Calculated properties

According to r2SCAN+U, Ti2F5 (space group C2/c) has a site magnetic moment (max.) of 1.36 μB, a μ0M of 0.37 T and a magnetic energy difference ΔE = E_other − EFM (lowest-energy other order) of 4.8 meV per magnetic atom.
At the HSE06 under pressure (with r2SCAN's cells and pressures) level, Cu₃CsO₂ (space group P-3m1) shows a HSE06 band gap volume deformation potential of 1.22 eV and a volume deformation potential aV of the smallest direct HSE06 gap of -1.30 eV.
According to r²SCAN, Cs2Ag2ZrTe4 (space group P42/mcm) has a V/N of 37.6 Å3/atom. When Cs2Ag2ZrTe4 (C222) is measured, the volume is 35.74 Å³/atom (diffraction).
According to PBEsol, ordered Ba₀.₅Ca₀.₅Mg₂P₂ (space group P2/m) ((100) plane strained biaxially by +3%) has an effective mass of electrons of 0.36 m0.
According to r²SCAN, Ga₂Ir₂Eu (space group I4/mmm) has a calculated density of 12.13 g/cm³, an energy relative to competing phases of -49 meV/atom, a crystal binding energy relative to isolated atoms of 5.12 eV/atom and a N(EF) of 0.51 per eV per atom.
According to r²SCAN, titanium arsenide (space group P6₃/mmc) has a calculated density of 5.90 g/cm³, an energy relative to competing phases of -156 meV/atom, a crystal binding energy relative to isolated atoms of 4.84 eV/atom and a N(EF) of 0.47 per eV per atom.
According to rev-vdW-DF2, wurtzite indium(III) phosphide (space group P6₃mc) has a V/N of 26.0 Å3/atom. In the lab, InP (F-43m) shows a volume of 25.41 Å³/atom (diffraction).
According to r2SCAN+rVV10, perovskite potassium magnesium hydride has a net magnetic moment μ of 0.00 μB per atom.
According to HSE06, ZrZnLu₂O₆ (space group P-4m2) has a net magnetic moment μ of 0.00 μB per atom.
According to r²SCAN, Rh₂PtSrO₆ (space group C2/c) has a net magnetic moment μ of 0.00 μB per atom.
According to r2SCAN+rVV10, ThCl₂F₂ (space group C2/m) has a V/N of 20.3 Å3/atom.
According to PBE, molybdenum diarsenide (space group C2/m) has a formation enthalpy of -0.25 eV/atom.